Simulation summary

| compound | symmetry | system | functional | remark | highest zone-center phonon [cm⁻¹] | experiment |
|---|---|---|---|---|---|---|
| AlIn2N3 | No. 156 | - | DFT (PBEsol) | without LO-TO splitting | 733 | - |
| wurtzite cadmium telluride | - | - | PET-OMAD-S (machine-learned potential) | without LO-TO splitting | 144 | CdTe (F-43m): highest zone-centre phonon = 141 cm⁻¹ (Raman scattering) |
| rock-salt strontium selenide | - | - | PET-OMAD-S (machine-learned potential) | without LO-TO splitting | 135 | zone-centre TO phonon = 141 cm⁻¹ |
| Te4O9 | No. 148 | - | r²SCAN+rVV10 | without LO-TO splitting | 802 | - |
| O3-NaScO2 | R-3m | - | DFT (PBEsol) | without LO-TO splitting | 529 | - |
| Al2CuIr | No. 123 | - | DFT (PBEsol) | without LO-TO splitting | 341 | - |
| zircon-type ZrSiO4 | - | -1.5% uniaxial deformation along [110] | DFT (PBE) | without LO-TO splitting | 974 | unstrained ZrSiO4 (zircon, tetragonal, I41/amd): highest zone-centre phonon = 1008 cm⁻¹ (Raman spectroscopy) |
| HfTaC2 | No. 166 | - | DFT (PBEsol) | without LO-TO splitting | 715 | - |
| Rb2AuBi | Cmcm | - | r²SCAN+rVV10 | without LO-TO splitting | 151 | - |
| β-uranyl sulfate | - | - | DFT (r2SCAN) | without LO-TO splitting | 1230 | - |
| WGeTi | No. 107 | - | DFT (PBEsol) | without LO-TO splitting | 290 | - |
| LaRh2Si2 | I4/mmm | - | PET-OMAD-S (machine-learned potential) | without LO-TO splitting | 351 | - |
| CdZn2S2Te | P3m1 | - | Stillinger-Weber (force field) | without LO-TO splitting | 425 | - |